{"compound": "diamond (C)", "system": "under 3 GPa pressure", "lab value": "C (diamond, Fd-3m) at ambient pressure: linear thermal expansion coefficient 1 10⁻⁶/K (298 K), Grüneisen parameter 1.1 (derived from expansion, compressibility and heat capacity), heat capacity 6.23 J/(mol K), standard entropy 2.38 J/(mol K) (298.15 K)", "method": "PET-OMAD-S (machine-learned potential)", "average linear thermal expansion coefficient at 300 K [10⁻⁶/K]": 1.283, "Grüneisen parameter at 300 K": 0.874, "Cp (300 K) [J/(mol K)]": 6.454, "standard entropy at 298.15 K [J/(mol K)]": 2.479}
{"compound": "Li2ZnO2", "space_group": "Cm", "method": "a learned potential, harmonic, at constant volume, on a structure that the potential relaxed and DFT didn't", "lattice specific heat Cv at 298 K (harmonic phonons, ML potential) [J/(mol K)]": 91.5}
{"compound": "Ta6NbAl", "space_group": "I212121", "system": "temperature: 300", "method": "self-consistent phonons (a learned potential corrected by PBEsol, on DFT's structure as the potential relaxed it when warm)", "SCPH phonon entropy at 300 K using a machine-learned potential corrected to PBEsol [J/(mol K)]": 289.6, "lowest dynamically stable temperature from SCPH with a PBEsol-corrected potential [K]": 0.0}
{"compound": "C11b HfPd2", "method": "PBEsol", "standard entropy at 298.15 K [J/(mol K)]": 121.50}
{"compound": "carobbiite (KF)", "lab value": "linear thermal expansion coefficient 34.8 10⁻⁶/K (300 K), Grüneisen parameter 1.5, heat capacity 49.04 J/(mol K) (298 K), standard entropy 66.55 J/(mol K) (298 K)", "method": "PET-OMAD-S (machine-learned potential)", "average linear thermal expansion coefficient at 300 K [10⁻⁶/K]": 38.21, "Grüneisen parameter at 300 K": 1.715, "Cp (300 K) [J/(mol K)]": 50.18, "standard entropy at 298.15 K [J/(mol K)]": 68.34}
{"compound": "NaAu2", "space_group": "Fd-3m", "method": "PET-OMAD-S (machine-learned potential)", "frequency of the lowest Γ-point optical mode (negative values denote imaginary frequencies) [1/cm]": 51.67, "average linear thermal expansion coefficient at 300 K [10⁻⁶/K]": 13.25, "Grüneisen parameter at 300 K": 1.612, "Cp (300 K) [J/(mol K)]": 74.34, "standard entropy at 298.15 K [J/(mol K)]": 133.44}
{"compound": "ordered Zn0.75Cd0.25Se", "space_group": "Cm", "method": "PBEsol", "average linear thermal expansion coefficient at 300 K [10⁻⁶/K]": 5.881, "Grüneisen parameter at 300 K": 0.645, "Cp (300 K) [J/(mol K)]": 47.72, "standard entropy at 298.15 K [J/(mol K)]": 76.80}
{"compound": "LiPt", "space_group": "P-6m2", "method": "PBEsol", "standard entropy at 298.15 K [J/(mol K)]": 56.92}
{"compound": "LiBeBr3", "space_group": "C2/m", "method": "PBEsol, harmonic, at constant volume", "harmonic Cv(298 K) from PBEsol [J/(mol K)]": 112.5}
{"compound": "NiPdSb2", "space_group": "P-3m1", "system": "element: Sb", "method": "r²SCAN+rVV10, harmonic", "ratio of the frequencies just above and just below the lowest phonon gap in r2SCAN (1 for a gapless spectrum)": 1.05, "E_ZPE (r2SCAN) [meV atom⁻¹]": 25.4, "vibrational contribution to the entropy at 298 K using the r²SCAN functional [J/(mol K)]": 151.2, "mean vibration frequency of antimony atoms with the r²SCAN meta-GGA [1/cm]": 128, "antimony mean force constant ⟨F⟩ calculated with r2SCAN [N/m]": 130, "single-axis r.m.s. atomic displacement √⟨u²⟩ of Sb at T = 0 K (r2SCAN meta-GGA) [angstrom]": 0.0354}
{"compound": "B20 CoSi", "space_group": "P213", "system": "under 3 GPa pressure", "lab value": "CoSi (P213) at ambient pressure: linear thermal expansion coefficient 11.1 10⁻⁶/K (293 to 1073 K), heat capacity 10.6 cal/(mol K) (293 K), standard entropy 10.3 cal/(mol K) (single crystal, 298 K)", "method": "PBEsol", "frequency of the lowest Γ-point optical mode (negative values denote imaginary frequencies) [1/cm]": 210.2, "average linear thermal expansion coefficient at 300 K [10⁻⁶/K]": 7.713, "Grüneisen parameter at 300 K": 1.783, "Cp (300 K) [J/(mol K)]": 42.32, "standard entropy at 298.15 K [J/(mol K)]": 39.24}
{"compound": "LaPd2Pt2Au", "space_group": "Cmmm", "system": "element: La", "method": "PET-MAD, harmonic (on a structure that the potential relaxed and DFT didn't)", "first phononic band gap edge ratio from a machine-learned interatomic potential (upper/lower, 1 when there is no gap)": 1, "zero-point energy from a machine-learned potential [meV atom⁻¹]": 19.7, "MLIP vibrational entropy S_vib at 298 K [J/(mol K)]": 273.0, "lattice specific heat Cv at 298 K (harmonic phonons, ML potential) [J/(mol K)]": 145.8, "average vibrational frequency of La from a machine-learning potential [1/cm]": 80, "single-axis rms vibrational amplitude of lanthanum at 298 K with a machine learning interatomic potential [angstrom]": 0.108}
{"compound": "cubic CsSnCl3", "space_group": "Pm-3m", "system": "temperature: 300", "method": "self-consistent phonons (a learned potential corrected by r²SCAN, on DFT's structure as the potential relaxed it when warm)", "SCPH lattice vibrational free energy at 300 K (r2SCAN-corrected machine-learned force field) [meV atom⁻¹]": -87.7, "SCPH phonon entropy Sph(300 K) from an ML potential with an r²SCAN correction [J/(mol K)]": 257.5, "onset temperature of phonon stability (SCPH, ML potential corrected to r²SCAN) [K]": 260}
{"compound": "NdScNi4", "space_group": "F-43m", "method": "PBEsol, quasi-harmonic to first order, at constant pressure, with the electrons' part, if any", "constant-pressure heat capacity at 300 K calculated with PBEsol [J/(mol K)]": 147.0}
{"compound": "ordered GaP0.5As0.5", "space_group": "P-4m2", "lab value": "GaP0.5As0.5 (alloy, F-43m): linear thermal expansion coefficient 5.91 10⁻⁶/K (lattice constant measurements)", "method": "PBEsol", "frequency of the lowest Γ-point optical mode (negative values denote imaginary frequencies) [1/cm]": 70.08, "average linear thermal expansion coefficient at 300 K [10⁻⁶/K]": 5.664, "Grüneisen parameter at 300 K": 0.743, "Cp (300 K) [J/(mol K)]": 45.32, "standard entropy at 298.15 K [J/(mol K)]": 59.24}
{"compound": "CaMgS2", "space_group": "P4/mmm", "method": "PBEsol", "average linear thermal expansion coefficient at 300 K [10⁻⁶/K]": 18.19, "Grüneisen parameter at 300 K": 1.966, "Cp (300 K) [J/(mol K)]": 94.60, "standard entropy at 298.15 K [J/(mol K)]": 114.36}
{"compound": "TiN", "lab value": "linear thermal expansion coefficient 9.4 10⁻⁶/K (mean), heat capacity 37.07 J/(mol K) (rock-salt, 298 K), standard entropy 7.24 cal/(mol K) (NaCl type, 298 K)", "method": "PET-OMAD-S (machine-learned potential)", "average linear thermal expansion coefficient at 300 K [10⁻⁶/K]": 5.562, "Grüneisen parameter at 300 K": 1.446, "Cp (300 K) [J/(mol K)]": 36.74, "standard entropy at 298.15 K [J/(mol K)]": 30.28}
{"compound": "ordered Mg0.5Hg0.5S", "space_group": "P-4m2", "method": "PET-OMAD-S (machine-learned potential)", "frequency of the lowest Γ-point optical mode (negative values denote imaginary frequencies) [1/cm]": 52.05, "average linear thermal expansion coefficient at 300 K [10⁻⁶/K]": 2.889, "Grüneisen parameter at 300 K": 0.310, "Cp (300 K) [J/(mol K)]": 45.52, "standard entropy at 298.15 K [J/(mol K)]": 70.38}
{"compound": "YPd2Ge2", "space_group": "I4/mmm", "system": "element: Ge", "method": "PBEsol, harmonic, at constant volume", "harmonic Cv(298 K) from PBEsol [J/(mol K)]": 119.0}
{"compound": "CdHgSeTe", "space_group": "P3m1", "method": "PBEsol", "standard entropy at 298.15 K [J/(mol K)]": 196.52}
{"compound": "LiF", "lab value": "linear thermal expansion coefficient 32.9 10⁻⁶/K (283 K), Grüneisen parameter 1.64 (NaCl structure, 298 K, thermodynamic), heat capacity 41.6 J/(mol K) (298.15 K, evaluated compilation), standard entropy 36 J/(mol K) (cubic)", "method": "PET-OMAD-S (machine-learned potential)", "average linear thermal expansion coefficient at 300 K [10⁻⁶/K]": 32.84, "Grüneisen parameter at 300 K": 1.853, "Cp (300 K) [J/(mol K)]": 42.96, "standard entropy at 298.15 K [J/(mol K)]": 36.16}
{"compound": "hcp Ag", "space_group": "P63/mmc", "system": "started as hcp", "lab value": "Ag (fcc, Fm-3m): standard entropy 42.6 J/(mol K) (298 K)", "method": "PET-OMAD-S (machine-learned potential)", "standard entropy at 298.15 K [J/(mol K)]": 41.67}
{"compound": "Cu3Au-type PaIr3", "method": "PBEsol, quasi-harmonic to first order, at constant pressure", "constant-pressure heat capacity at 300 K calculated with PBEsol [J/(mol K)]": 98.8}
{"compound": "wulfenite (PbMoO4)", "space_group": "I41/a", "lab value": "linear thermal expansion coefficient 18.7 10⁻⁶/K (powder, 298 to 1173 K, high-temperature X-ray diffraction), Grüneisen parameter 1.393 (298 K, Hill average from single-crystal elastic constants, ultrasonic pulse), heat capacity 119.7 J/(mol K) (298.15 K), standard entropy 166.1 J/(mol K) (298.15 K, evaluated compilation)", "method": "PBEsol", "frequency of the lowest Γ-point optical mode (negative values denote imaginary frequencies) [1/cm]": 63.72, "average linear thermal expansion coefficient at 300 K [10⁻⁶/K]": 15.74, "Grüneisen parameter at 300 K": 1.573, "Cp (300 K) [J/(mol K)]": 120.66, "standard entropy at 298.15 K [J/(mol K)]": 159.48}